Simulation summary

rubidium boride RbB6 (Pm-3m, No. 221)
functional: r2SCAN, harmonic
first phonon band gap edge ratio from r2SCAN (upper/lower, 1 when there is no gap): 1.44
r2SCAN-calculated energy of zero-point motion: 100.7 meV per atom
r²SCAN-calculated S_vib at 298 K: 81.2 J/(mol K)

mercury beryllium telluride Hg2BeTe3 (Cmc21, No. 36)
functional: r2SCAN+rVV10, harmonic
first phonon band gap edge ratio from r2SCAN (upper/lower, 1 when there is no gap): 2.67
r2SCAN-calculated energy of zero-point motion: 27.1 meV per atom
r²SCAN-calculated S_vib at 298 K: 267.0 J/(mol K)

scandium zinc aluminum germanide Sc3ZnAl7Ge (Pmmm, No. 47)
functional: r2SCAN, harmonic
first phonon band gap edge ratio from r2SCAN (upper/lower, 1 when there is no gap): 1
r2SCAN-calculated energy of zero-point motion: 42.1 meV per atom
r²SCAN-calculated S_vib at 298 K: 307 J/(mol K)

ordered Sr0.75Ca0.25O (Pm-3m, No. 221)
functional: r2SCAN, harmonic
first phonon band gap edge ratio from r2SCAN (upper/lower, 1 when there is no gap): 1
r2SCAN-calculated energy of zero-point motion: 43.0 meV per atom
r²SCAN-calculated S_vib at 298 K: 53.4 J/(mol K)

scheelite-type BaMoO4 (I41/a)
functional: r2SCAN, harmonic
first phonon band gap edge ratio from r2SCAN (upper/lower, 1 when there is no gap): 1.38
r2SCAN-calculated energy of zero-point motion: 63.6 meV per atom
r²SCAN-calculated S_vib at 298 K: 151.8 J/(mol K)
observed: standard entropy 160.4 J/(mol K) (scheelite, tetragonal, powder, 298 K, integration of relaxation calorimetry data)

calcium niobium nitride Ca5NbN5 (Pbcm, No. 57)
functional: r2SCAN, harmonic
first phonon band gap edge ratio from r2SCAN (upper/lower, 1 when there is no gap): 1.22
r2SCAN-calculated energy of zero-point motion: 58.5 meV per atom
r²SCAN-calculated S_vib at 298 K: 231 J/(mol K)

zinc beryllium oxide ZnBeO2 (Pna21, No. 33)
functional: r2SCAN+rVV10, harmonic
first phonon band gap edge ratio from r2SCAN (upper/lower, 1 when there is no gap): 1.42
r2SCAN-calculated energy of zero-point motion: 87.0 meV per atom
r²SCAN-calculated S_vib at 298 K: 56.0 J/(mol K)

sodium silver palladium telluride Na3AgPd2Te4 (Pmn21, No. 31)
functional: r2SCAN+rVV10, harmonic
first phonon band gap edge ratio from r2SCAN (upper/lower, 1 when there is no gap): 1.1
r2SCAN-calculated energy of zero-point motion: 21.2 meV per atom
r²SCAN-calculated S_vib at 298 K: 439 J/(mol K)

Pd3Te2 (Cmcm)
functional: r2SCAN, harmonic
first phonon band gap edge ratio from r2SCAN (upper/lower, 1 when there is no gap): 1
r2SCAN-calculated energy of zero-point motion: 19.2 meV per atom
r²SCAN-calculated S_vib at 298 K: 223.5 J/(mol K)

Ir-Sn compound Ir3Sn7 (Im-3m, No. 229)
functional: r2SCAN, harmonic
first phonon band gap edge ratio from r2SCAN (upper/lower, 1 when there is no gap): 1
r2SCAN-calculated energy of zero-point motion: 24.1 meV per atom
r²SCAN-calculated S_vib at 298 K: 387 J/(mol K)

Ca18Mg5PtO24 (P-1)
functional: r2SCAN, harmonic
first phonon band gap edge ratio from r2SCAN (upper/lower, 1 when there is no gap): 1
r2SCAN-calculated energy of zero-point motion: 56.5 meV per atom
r²SCAN-calculated S_vib at 298 K: 960 J/(mol K)

defect chalcopyrite MnGa2S4
functional: harmonic phonons (r2SCAN, with PBEsol+U's Born charges)
first phonon band gap edge ratio from r2SCAN (upper/lower, 1 when there is no gap): 1.17
r2SCAN-calculated energy of zero-point motion: 41.5 meV per atom
r²SCAN-calculated S_vib at 298 K: 200.9 J/(mol K)
r2SCAN harmonic phonon heat capacity at 298 K: 155.4 J/(mol K)

Cu3Mo2O9 (Pnma)
functional: harmonic phonons (r2SCAN, with PBEsol+U's Born charges)
first phonon band gap edge ratio from r2SCAN (upper/lower, 1 when there is no gap): 1.1
r2SCAN-calculated energy of zero-point motion: 67.3 meV per atom
r²SCAN-calculated S_vib at 298 K: 316 J/(mol K)
r2SCAN harmonic phonon heat capacity at 298 K: 265 J/(mol K)

LiIO3 (Pnma, No. 62)
functional: r2SCAN, harmonic
first phonon band gap edge ratio from r2SCAN (upper/lower, 1 when there is no gap): 1.45
r2SCAN-calculated energy of zero-point motion: 63.3 meV per atom
r²SCAN-calculated S_vib at 298 K: 109.0 J/(mol K)

nickel nitride Ni2N (P4/mmm, No. 123)
functional: r2SCAN, harmonic
first phonon band gap edge ratio from r2SCAN (upper/lower, 1 when there is no gap): 1.22
r2SCAN-calculated energy of zero-point motion: 56.0 meV per atom
r²SCAN-calculated S_vib at 298 K: 70.8 J/(mol K)

Ba2HfZrO6 (Fm-3m)
functional: r2SCAN, harmonic
first phonon band gap edge ratio from r2SCAN (upper/lower, 1 when there is no gap): 1.13
r2SCAN-calculated energy of zero-point motion: 52.1 meV per atom
r²SCAN-calculated S_vib at 298 K: 256 J/(mol K)

scandium tin boride Sc3SnB (Pm-3m, No. 221)
functional: r2SCAN, harmonic
first phonon band gap edge ratio from r2SCAN (upper/lower, 1 when there is no gap): 1.35
r2SCAN-calculated energy of zero-point motion: 45.7 meV per atom
r²SCAN-calculated S_vib at 298 K: 137.5 J/(mol K)

Be2B2O5 (P21, No. 4)
functional: r2SCAN, harmonic
first phonon band gap edge ratio from r2SCAN (upper/lower, 1 when there is no gap): 1
r2SCAN-calculated energy of zero-point motion: 127.4 meV per atom
r²SCAN-calculated S_vib at 298 K: 59.4 J/(mol K)

calcium tungsten nitride CaWN3 (C2/m, No. 12)
functional: r2SCAN, harmonic
first phonon band gap edge ratio from r2SCAN (upper/lower, 1 when there is no gap): 1.15
r2SCAN-calculated energy of zero-point motion: 75.1 meV per atom
r²SCAN-calculated S_vib at 298 K: 97.0 J/(mol K)

rock-salt HfN (Fm-3m)
functional: r2SCAN, harmonic
first phonon band gap edge ratio from r2SCAN (upper/lower, 1 when there is no gap): 2.71
r2SCAN-calculated energy of zero-point motion: 58.2 meV per atom
r²SCAN-calculated S_vib at 298 K: 46.4 J/(mol K)
observed: standard entropy 45 J/(mol K) (298 K)

barium niobium oxide BaNb2O6 (R3m, No. 160)
functional: r2SCAN, harmonic
first phonon band gap edge ratio from r2SCAN (upper/lower, 1 when there is no gap): 1.06
r2SCAN-calculated energy of zero-point motion: 63.2 meV per atom
r²SCAN-calculated S_vib at 298 K: 184.5 J/(mol K)

Rb2In2As2O (C2/m, No. 12)
functional: r2SCAN+rVV10, harmonic
first phonon band gap edge ratio from r2SCAN (upper/lower, 1 when there is no gap): 2.53
r2SCAN-calculated energy of zero-point motion: 26.6 meV per atom
r²SCAN-calculated S_vib at 298 K: 282.1 J/(mol K)

NiAs-type TiSb
functional: r2SCAN, harmonic
first phonon band gap edge ratio from r2SCAN (upper/lower, 1 when there is no gap): 1.25
r2SCAN-calculated energy of zero-point motion: 30.6 meV per atom
r²SCAN-calculated S_vib at 298 K: 67.8 J/(mol K)

ordered CaSn0.9375Si0.0625O3 (P-1, No. 2)
functional: r2SCAN, harmonic
first phonon band gap edge ratio from r2SCAN (upper/lower, 1 when there is no gap): 1.04
r2SCAN-calculated energy of zero-point motion: 63.7 meV per atom
r²SCAN-calculated S_vib at 298 K: 96.5 J/(mol K)